Calculated properties

cubic Laves phase Pt2Gd; r2SCAN+rVV10; lattice parameter along the a axis: 7.643 Å [experiment: a = 7.577 Å (C15 Cu2Mg type)]
InMnAgTe3 (Cm, No. 8), spin-parallel state; DFT-PBEsol; lattice parameter along the a axis: 14.80 Å; unit-cell parameter b: 4.518 Å; length of lattice vector c: 6.314 Å; crystal density: 5.739 g cm⁻³; average distance from each atom to its closest neighbor: 2.695 Å
Pt2Ni2CuRu3 (Fmmm), -2% biaxial strain in the (001) plane; DFT-PBEsol; lattice parameter along the a axis: 7.154 Å; unit-cell parameter b: 7.232 Å; length of lattice vector c: 7.845 Å; crystal density: 14.31 g cm⁻³; average distance from each atom to its closest neighbor: 2.543 Å; d_min(Ru–first shell): 2.543 Å
Fe2CaSi2 (I4/mmm, No. 139); DFT-r2SCAN; lattice parameter along the a axis: 3.851 Å; length of lattice vector c: 10.52 Å; crystal density: 4.428 g cm⁻³; average distance from each atom to its closest neighbor: 2.496 Å; minimum interatomic distance: 2.371 Å [experiment: a = 3.939 Å (powder X-ray diffraction)]
SnZrSe4, two-dimensional structure; DFT-r2SCAN; lattice parameter along the a axis: 3.811 Å; unit-cell parameter b: 5.653 Å; vertical height h between the lowest and highest atoms: 4.377 Å
BaSe3 (Cmcm, No. 63); DFT-r2SCAN; lattice parameter along the a axis: 8.446 Å; unit-cell parameter b: 10.81 Å; length of lattice vector c: 6.010 Å
In4Te3 (Pnnm, No. 58); RPBE; lattice parameter along the a axis: 13.332 Å; unit-cell parameter b: 16.898 Å; length of lattice vector c: 4.542 Å [experiment: a = 12.749 Å (single crystal, single-crystal X-ray diffraction, on the paper's own axes)]
Pt2RbSe3 (R-3m, No. 166); DFT-r2SCAN; lattice parameter along the a axis: 7.431 Å; length of lattice vector c: 20.43 Å